| Compound | Symmetry | Case | Functional | Remark | Result | observed |
|---|---|---|---|---|---|---|
| PScTeY | R3m | - | DFT-r2SCAN | - | shear modulus 53.5 GPa; Young's modulus 131 GPa; Poisson ratio 0.23; density 5.08 g/cm³; hydrostatic bulk modulus 79.6 GPa; universal anisotropy index 0.08 | - |
| O4SnZr | P-421m | 2/2 SL | DFT-r2SCAN | - | hole mass (harmonic mean over directions) 1.763 m_e | - |
| γ-In2Se3 | - | - | r2SCAN+rVV10, averaged at 300 K | - | mean hole mass 2.20 mₑ | - |
| O6OsSr3 | P-1 | - | DFT-r2SCAN | - | energy of formation -2.42 eV/atom | - |
| Ag2BInSe4 | I-4 | - | r2SCAN + spin-orbit coupling | The undoped crystal's own electrons and holes change the coefficient by 10 μV/K or more up to 10¹⁸ per cm³ at 900 K, and the second set's often at heavier doping and lower temperature too. Those values hang on the gap, and on giving electrons and holes the same relaxation time. r2SCAN usually makes a gap too narrow. HSE06 gives these bands a gap of 1.51 eV | undoped conductivity over relaxation time (a, 600 K) 0.00088 ×10¹⁸ per Ω m s; undoped conductivity over relaxation time (a, 900 K) 0.034 ×10¹⁸ per Ω m s; undoped conductivity over relaxation time (c, 600 K) 0.00083 ×10¹⁸ per Ω m s; undoped conductivity over relaxation time (c, 900 K) 0.031 ×10¹⁸ per Ω m s | - |
| CCs7I6N | R3 | - | DFT-r2SCAN | - | theoretical band gap 4.66 eV | - |
| C8H16BaN4O9S2 | P-1 | - | r2SCAN+rVV10 shifted to the HSE06 gap | - | onset of direct absorption at 1 per μm 4.00 eV; theoretical onset above band gap 0.04 eV; onset of direct absorption at 10 per μm 4.35 eV; direct absorption at 589 nm 0.00 per μm; efficiency of an ideal solar cell 0.5 μm thick by direct absorption 0.0 % | - |
| Co2FeMn3O24P6 | P1 | - | r2SCAN+U shifted to the HSE06 gap | - | theoretical onset above band gap 0.19 eV; onset of direct absorption at 10 per μm 2.62 eV; direct absorption at 589 nm 0.00 per μm; efficiency of an ideal solar cell 0.5 μm thick by direct absorption 15.1 % | - |
| amorphous SiO2-P2O5 (molar ratio 91.9:8.1) | - | - | r2SCAN+rVV10 | a learned potential made the glass; the cells have voids | mean Born charge (O) -1.58 e; mean Born charge (P) 3.40 e; mean Born charge (Si) 3.26 e | - |
| CuNaSe | Cmcm | at p = 8 GPa | DFT-PBEsol | - | mean electronic relative permittivity 8.363; long-wavelength refractive index (mean over directions) 2.892 | - |
| Ca3Cu2Ga4 | C2/m | - | DFT-r2SCAN | - | permittivity at 633 nm (ε1) -5.8; permittivity at 633 nm (ε2) 17 | - |
| Fe5La | P6/mmm | - | DFT-r2SCAN | - | nearest neighbours (Fe–Fe) 2.49 Å; nearest neighbours (La–Fe) 3.06 Å | - |
| chalcopyrite GeP2Zn | I-42d | O at the P position (O_P) | r2SCAN with HSE06 band edges | - | emission width at 300 K (electron capture at charge 0) 0.37 eV | - |
| Ca3In | P63/mmc | - | DFT-r2SCAN | - | interband ε2 (0.5 eV) 29; interband ε2 (0.75 eV) 23; interband ε2 (1 eV) 29; interband ε2 (1.25 eV) 36; interband ε2 (1.5 eV) 32; interband ε2 (2 eV) 8.8 | - |
| Ca4Cu2N4Sr | P4/ncc | - | DFT-r2SCAN | - | bulk modulus 72 GPa | - |
| IrRu3 | Pm-3m | - | DFT-r2SCAN | - | bulk modulus 347 GPa | - |
| CaLi8Zn4 | I4/mmm | - | DFT-PBEsol | - | phonon-limited resistivity at 300 K along the best direction 8.19 μΩ cm; ratio of the highest to the lowest resistivity by direction 2.80; phonon-limited resistivity at 77 K by Ziman's formula 2.29 μΩ cm; rise of the phonon-limited resistivity with temperature at 300 K 0.370 % per K; Drude lifetime of the electrons at 300 K 9.8 fs; plasma energy in PBEsol 5.91 eV | - |
| RuSnY | P4/nmm | - | DFT-r2SCAN | - | mean Bader basin volume (Y) 17.1 Å³; mean Bader basin volume (Ru) 21.0 Å³; mean Bader basin volume (Sn) 30.1 Å³ | - |
| Cu6Mg5Zn | Immm | - | DFT-r2SCAN | - | unscreened plasma energy of free electrons 7.33 eV; least unscreened plasma energy over polarisations 6.65 eV; lowest plasmon 12.29 eV; plasmonic quality −ε1/ε2 at 633 nm 0.51; sunlight absorbed by an opaque piece 20 %; daylight through a 10 nm film 19 % | - |
| Ru3Ti4W | P4/mmm | in the unit cell of Ti4WCo3 | DFT-r2SCAN | - | lowest optical phonon at the zone centre (negative if imaginary) 83.80 cm⁻¹ | - |
| AsNbSi | P4/nmm | - | DFT-r2SCAN | - | field gradient Vzz (Nb) -4.73 ×10²¹ V/m²; field gradient's asymmetry (Nb) 0.00; quadrupole coupling size (Nb) 36.6 MHz; highest NQR line (Nb) 6.10 MHz; field gradient Vzz (Si) -4.35 ×10²¹ V/m²; field gradient's asymmetry (Si) 0.00 | - |
| Cl6RbTl2U | R3 | - | r2SCAN+U | - | sizes of spin moments (with spin-orbit coupling, U) 2.61 μB; net spin moment (with spin-orbit coupling) 2.90 μB per formula unit | - |
| Lu6Zn23 | Fm-3m | - | DFT-r2SCAN | - | volume 16.4 Å³/atom | - |
| S3SeSnV | Ima2 | - | HISS | - | largest spin moment on one atom 1.737 μB | - |
| BaNiPdGa | R3m | - | DFT-r2SCAN | - | mean Bader basin volume (Ba) 28.9 Å³; mean Bader basin volume (Ni) 17.9 Å³; mean Bader basin volume (Pd) 23.2 Å³; mean Bader basin volume (Ga) 19.4 Å³ | - |
| Cu2LaZn5 | Immm | - | DFT-r2SCAN | - | shear modulus 27.3 GPa; Young's modulus 74.0 GPa; Poisson ratio 0.36; density 7.32 g/cm³; hydrostatic bulk modulus 85.3 GPa; universal anisotropy index 1.2 | - |
| C4H4Li2O6 | Cc | T = 300 K | r2SCAN+rVV10 | - | median speed (heat carriers) 2.4 km/s | - |
| SnTe | Pnma | temperature: 600, bands: hse06, carriers: electrons, doping: 19 | phonons at Γ and the response to a field (r2SCAN+rVV10) | - | static permittivity, as AMSET was given it 38.1; polar phonon's effective energy 17 meV | - |
| beta-O2Sb | C2/c | - | GW (G0W0@r2SCAN) | - | theoretical band gap 4.14 eV | O2Sb (Pna21): band gap = 3.26 eV (powder, UV-vis absorption at room temperature) |
| Ta2CoRhGe2 | Pm | - | DFT-r2SCAN | - | energy of formation -0.53 eV/atom | - |
| In2Te5 | C2/c | - | r2SCAN+rVV10 | - | layer electron affinity 3.87 eV; layer thickness between outermost nuclei 4.13 Å; layer spacing in the crystal 6.78 Å; shortest contact between layers 3.87 Å | - |
| In4SnSr2Zn3 | P-4m2 | - | DFT-r2SCAN | - | mean Bader basin volume (Sr) 21.1 Å³; mean Bader basin volume (Zn) 21.8 Å³; mean Bader basin volume (In) 28.2 Å³; mean Bader basin volume (Sn) 30.2 Å³ | - |